DFT results

hexagonal LaCl3 (P63/m); r²SCAN+rVV10; main component Vzz of the EFG tensor at La: -2.89 ×10²¹ V/m²; ηQ(La): 0.00; abs(CQ) for La: 14.4 MHz; highest-frequency La NQR line: 3.08 MHz; main component Vzz of the EFG tensor at Cl: -3.89 ×10²¹ V/m²; ηQ(Cl): 0.52 [experimental value: field gradient asymmetry = 0.49 (for Cl, at about 293 K, by solid-state NMR, on a powder)]
BaMg4Ag2Au (R-3m); r2SCAN meta-GGA; main component Vzz of the EFG tensor at Ba: -5.27 ×10²¹ V/m²; ηQ(Ba): 0.00; abs(CQ) for Ba: 30.1 MHz; highest-frequency Ba NQR line: 15.0 MHz; ηQ(Ag): 0.00
Nb2Mo4Al3C3 (C2/c); r2SCAN meta-GGA; main component Vzz of the EFG tensor at Nb: 3.76 ×10²¹ V/m²; ηQ(Nb): 0.19; abs(CQ) for Nb: 29.1 MHz; highest-frequency Nb NQR line: 4.83 MHz
monoclinic Sn₂CeRbCl₈ (C2/m); r²SCAN+U; main component Vzz of the EFG tensor at Rb: -3.63 ×10²¹ V/m²; ηQ(Rb): 0.38; abs(CQ) for Rb: 11.7 MHz; highest-frequency Rb NQR line: 5.99 MHz; main component Vzz of the EFG tensor at Sn: -16.0 ×10²¹ V/m²; ηQ(Sn): 0.20
tetragonal ZnPtNiSc (I4̄m2); r2SCAN meta-GGA; main component Vzz of the EFG tensor at Sc: -0.78 ×10²¹ V/m²; ηQ(Sc): 0.00; abs(CQ) for Sc: 4.15 MHz; highest-frequency Sc NQR line: 0.889 MHz; main component Vzz of the EFG tensor at Zn: -1.84 ×10²¹ V/m²
tetragonal Ga₄Pt₃TiLa₂ (P4̄m2); r2SCAN meta-GGA; main component Vzz of the EFG tensor at La: 8.23 ×10²¹ V/m²; ηQ(La): 0.67; abs(CQ) for La: 41.0 MHz; highest-frequency La NQR line: 8.37 MHz; main component Vzz of the EFG tensor at Ti: 0.37 ×10²¹ V/m²; ηQ(Ti): 0.00
orthorhombic LaV₂O₉I (Pbcm); r2SCAN meta-GGA; main component Vzz of the EFG tensor at La: 3.98 ×10²¹ V/m²; ηQ(La): 0.16; abs(CQ) for La: 19.8 MHz; highest-frequency La NQR line: 4.24 MHz; main component Vzz of the EFG tensor at I: -53.6 ×10²¹ V/m²; ηQ(I): 0.10
orthorhombic VF₅ (vanadium pentafluoride) (P2₁2₁2₁); r²SCAN+rVV10; main component Vzz of the EFG tensor at V: -8.20 ×10²¹ V/m²; ηQ(V): 0.29; abs(CQ) for V: 10.3 MHz; highest-frequency V NQR line: 2.19 MHz
orthorhombic AgV₃ (Cmmm); r2SCAN meta-GGA; main component Vzz of the EFG tensor at Ag: 4.77 ×10²¹ V/m²; ηQ(Ag): 0.27
monoclinic ZnIr₂Ni (Cm); r2SCAN meta-GGA; main component Vzz of the EFG tensor at Ni: -1.95 ×10²¹ V/m²; ηQ(Ni): 0.59; abs(CQ) for Ni: 7.65 MHz; highest-frequency Ni NQR line: 4.04 MHz; main component Vzz of the EFG tensor at Zn: -4.11 ×10²¹ V/m²; ηQ(Zn): 0.37
tetragonal K₂SCl₄ (I4/mmm); r²SCAN+rVV10; main component Vzz of the EFG tensor at K: -0.35 ×10²¹ V/m²; ηQ(K): 0.00; abs(CQ) for K: 0.512 MHz; highest-frequency K NQR line: 0.256 MHz; main component Vzz of the EFG tensor at S: -49.8 ×10²¹ V/m²; ηQ(S): 0.00
monoclinic Ga₄Ta₃Hf₂ (P2₁/c); r2SCAN meta-GGA; main component Vzz of the EFG tensor at Hf: -8.93 ×10²¹ V/m²; ηQ(Hf): 0.99; abs(CQ) for Hf: 728 MHz; highest-frequency Hf NQR line: 139 MHz
monoclinic RhCaK₂O₄ (P2/m); r2SCAN meta-GGA; main component Vzz of the EFG tensor at Ca: 4.70 ×10²¹ V/m²; ηQ(Ca): 0.27; abs(CQ) for Ca: 4.64 MHz; highest-frequency Ca NQR line: 0.986 MHz; main component Vzz of the EFG tensor at Rh: 3.88 ×10²¹ V/m²; ηQ(Rh): 0.35
orthorhombic ScCuAgSe₃ (Cmcm); r²SCAN+rVV10; main component Vzz of the EFG tensor at Sc: 1.64 ×10²¹ V/m²; ηQ(Sc): 0.44; abs(CQ) for Sc: 8.74 MHz; highest-frequency Sc NQR line: 1.84 MHz
tetragonal GaZn₄Ti₅ (P4/mmm); r2SCAN meta-GGA; main component Vzz of the EFG tensor at Ga: -8.67 ×10²¹ V/m²; ηQ(Ga): 0.00; abs(CQ) for Ga: 35.8 MHz; highest-frequency Ga NQR line: 17.9 MHz
tetragonal Fe₈V₄La (I4/mmm); r2SCAN meta-GGA; main component Vzz of the EFG tensor at La: 3.42 ×10²¹ V/m²; ηQ(La): 0.00; abs(CQ) for La: 17.0 MHz; highest-frequency La NQR line: 3.65 MHz; main component Vzz of the EFG tensor at V: 3.37 ×10²¹ V/m²; ηQ(V): 0.34
hexagonal Al₄GaMo (P6₃22); r2SCAN meta-GGA; main component Vzz of the EFG tensor at Mo: 4.18 ×10²¹ V/m²; ηQ(Mo): 0.00; abs(CQ) for Mo: 2.22 MHz; highest-frequency Mo NQR line: 0.667 MHz; main component Vzz of the EFG tensor at Ga: 3.27 ×10²¹ V/m²; ηQ(Ga): 0.00
hexagonal Al₃IrY₁₀ (P6₃/mmc); r2SCAN meta-GGA; main component Vzz of the EFG tensor at Al: -1.45 ×10²¹ V/m²; ηQ(Al): 0.70; abs(CQ) for Al: 5.15 MHz; highest-frequency Al NQR line: 1.43 MHz
monoclinic EuNa₄Ge₂S₆ (C2); r2SCAN meta-GGA; main component Vzz of the EFG tensor at Eu: -5.11 ×10²¹ V/m²; ηQ(Eu): 0.04; abs(CQ) for Eu: 112 MHz; highest-frequency Eu NQR line: 33.5 MHz; main component Vzz of the EFG tensor at Ge: -6.01 ×10²¹ V/m²; ηQ(Ge): 0.15
Fe3CoAs4 (Pm); r2SCAN meta-GGA; main component Vzz of the EFG tensor at Co: 0.75 ×10²¹ V/m²; ηQ(Co): 0.64; abs(CQ) for Co: 7.62 MHz; highest-frequency Co NQR line: 1.56 MHz
triclinic Y₂MoO₁₀Se₂ (P1̄); r2SCAN meta-GGA; main component Vzz of the EFG tensor at Mo: 8.71 ×10²¹ V/m²; ηQ(Mo): 0.50; abs(CQ) for Mo: 4.64 MHz; highest-frequency Mo NQR line: 1.33 MHz
tetragonal La₄SiSb₂ (I4̄2d); r²SCAN+rVV10; main component Vzz of the EFG tensor at La: -6.91 ×10²¹ V/m²; ηQ(La): 0.87; abs(CQ) for La: 34.4 MHz; highest-frequency La NQR line: 6.79 MHz; main component Vzz of the EFG tensor at Si: 2.10 ×10²¹ V/m²; ηQ(Si): 0.00
La3Ru3Zn (P21/m); r2SCAN meta-GGA; main component Vzz of the EFG tensor at Zn: 9.60 ×10²¹ V/m²; ηQ(Zn): 0.64; abs(CQ) for Zn: 28.3 MHz; highest-frequency Zn NQR line: 7.95 MHz
NiCr(PO4)2 (P21/m); r²SCAN+U; main component Vzz of the EFG tensor at Ni: -6.26 ×10²¹ V/m²; ηQ(Ni): 0.08; abs(CQ) for Ni: 24.5 MHz; highest-frequency Ni NQR line: 12.3 MHz; main component Vzz of the EFG tensor at Cr: 5.97 ×10²¹ V/m²; ηQ(Cr): 0.72
trigonal Pd₂AcBaP₂ (P3̄m1); r2SCAN meta-GGA; main component Vzz of the EFG tensor at Ba: -10.0 ×10²¹ V/m²; ηQ(Ba): 0.00; abs(CQ) for Ba: 57.1 MHz; highest-frequency Ba NQR line: 28.6 MHz; main component Vzz of the EFG tensor at Ac: -8.80 ×10²¹ V/m²; ηQ(Ac): 0.00
rhombohedral PtBi₆PbI₁₂ (R3̄); r²SCAN+rVV10; main component Vzz of the EFG tensor at Pb: -1.35 ×10²¹ V/m²; ηQ(Pb): 0.00; main component Vzz of the EFG tensor at Bi: -136 ×10²¹ V/m²; ηQ(Bi): 0.02; abs(CQ) for Bi: 1388 MHz; highest-frequency Bi NQR line: 231 MHz
tetragonal BeBa₃ON₂ (P4/mmm); r2SCAN meta-GGA; main component Vzz of the EFG tensor at Be: -1.61 ×10²¹ V/m²; ηQ(Be): 0.00; abs(CQ) for Be: 2.06 MHz; highest-frequency Be NQR line: 1.03 MHz; main component Vzz of the EFG tensor at O: -1.94 ×10²¹ V/m²; ηQ(O): 0.00
tetragonal InNi₂Er₂ (P4/mbm); r2SCAN meta-GGA; main component Vzz of the EFG tensor at Ni: 6.79 ×10²¹ V/m²; ηQ(Ni): 0.13; abs(CQ) for Ni: 26.6 MHz; highest-frequency Ni NQR line: 13.3 MHz; main component Vzz of the EFG tensor at In: 9.86 ×10²¹ V/m²; ηQ(In): 0.00
orthorhombic VHfLa₂N₅ (Cmc2₁); r2SCAN meta-GGA; main component Vzz of the EFG tensor at Hf: 17.2 ×10²¹ V/m²; ηQ(Hf): 0.03; abs(CQ) for Hf: 1399 MHz; highest-frequency Hf NQR line: 300 MHz; main component Vzz of the EFG tensor at V: 4.80 ×10²¹ V/m²; ηQ(V): 0.73
rhombohedral SrBaK₂I₆ (R3); r²SCAN+rVV10; main component Vzz of the EFG tensor at Ba: 1.74 ×10²¹ V/m²; ηQ(Ba): 0.00; abs(CQ) for Ba: 9.92 MHz; highest-frequency Ba NQR line: 4.96 MHz; main component Vzz of the EFG tensor at Sr: 0.37 ×10²¹ V/m²; ηQ(Sr): 0.00
trigonal AlGaPt₄Y₂ (P3̄m1); r2SCAN meta-GGA; main component Vzz of the EFG tensor at Y: -4.62 ×10²¹ V/m²; ηQ(Y): 0.00; main component Vzz of the EFG tensor at Ga: 8.09 ×10²¹ V/m²; ηQ(Ga): 0.00; abs(CQ) for Ga: 33.4 MHz; highest-frequency Ga NQR line: 16.7 MHz
monoclinic C₃H₇N₄Cl (C2/c); r²SCAN+rVV10; main component Vzz of the EFG tensor at Cl: -1.69 ×10²¹ V/m²; ηQ(Cl): 0.69; abs(CQ) for Cl: 3.34 MHz; highest-frequency Cl NQR line: 1.80 MHz